Computed values

compound & symmetry & case & observed & method & remark & volume per atom [Å³/atom] \\
\hline
cubic Xe (xenon) & Fm-3m, cubic & - & - & HSE06+D3 & doubtful: two programs disagree under rVV10 & 72.0 \\
triclinic Eu$_{2}$As$_{2}$O$_{7}$ & P1, triclinic & - & - & r2SCAN & - & 14.1 \\
Cu3Al5 & C2/m & at 8 GPa & - & SevenNet-0 (machine-learned potential) & - & 13.3 \\
Zr2TiCo3Cu6 & Cmmm & - & - & r2SCAN & - & 12.9 \\
rhombohedral Cs$_{4}$Pr$_{3}$DyS$_{8}$ & R-3m, rhombohedral & - & - & r²SCAN+rVV10 & - & 30.7 \\
orthorhombic Si$_{3}$GeC$_{4}$ & Amm2, orthorhombic & under 3 GPa & - & HSE06 & - & 11.0 \\
tetragonal Ba$_{3}$Mo$_{2}$O$_{7}$ & I4/mmm, tetragonal & - & - & HSE06 & - & 14.8 \\
Rh3AgCu2Al2 & Pmmm & - & - & MACE-MPA-0 (machine-learned potential) & - & 13.8 \\
rhombohedral Ta$_{7}$Au$_{6}$ & R-3m, rhombohedral & - & - & r2SCAN & - & 17.8 \\
D03 triiron aluminide & - & - & - & PBE0 & - & 12.9 \\
triclinic C$_{15}$H$_{8}$Cl$_{2}$Fe$_{2}$O$_{7}$ & P-1, triclinic & - & - & r²SCAN+rVV10 & - & 12.0 \\
trigonal Ga$_{3}$Al$_{5}$N$_{7}$As & P3m1, trigonal & - & - & PBEsol & - & 12.3 \\
CaGaO(BO3) & Ccc2 & - & volume = 13.38 Å³/atom (diffraction) & r2SCAN & - & 13.4 \\
rhombohedral As$_{3}$N & R-3m, rhombohedral & - & - & r²SCAN+rVV10 & - & 19.3 \\
Mn5Co6Ga & Cmmm & - & - & PBEsol & - & 11.1 \\
Fr2RbBiH2F4 & I4/mmm & - & - & r2SCAN & - & 23.9 \\
monoclinic Ta$_{2}$WMo$_{8}$ & C2/m, monoclinic & - & - & r2SCAN & - & 16.0 \\
monoclinic Fr$_{2}$Na$_{3}$H$_{5}$ & C2/m, monoclinic & - & - & r2SCAN & - & 22.6 \\
triclinic C$_{16}$H$_{24}$Mn$_{2}$N$_{2}$O$_{10}$ & P-1, triclinic & - & - & r²SCAN+rVV10 & - & 8.8 \\
tetragonal Nb$_{2}$NiPd$_{9}$ & P4/mmm, tetragonal & - & - & r2SCAN & - & 14.9 \\
BaScAuTe3 & Cmcm & -2.4% biaxial strain in the (001) plane & - & PET-OMat-S+D3(BJ) (machine-learned potential) & - & 28.3 \\
cubic RhCo$_{3}$O & Pm-3m, cubic & - & - & PBEsol & - & 10.6 \\
rhombohedral SrBiO$_{3}$ & R-3, rhombohedral & - & SrBiO3 (P21/c): volume = 15.38 Å³/atom (diffraction) & r2SCAN & - & 15.7 \\
monoclinic YCu$_{2}$ScTe$_{4}$ & P2/m, monoclinic & - & - & HSE06 & - & 27.6 \\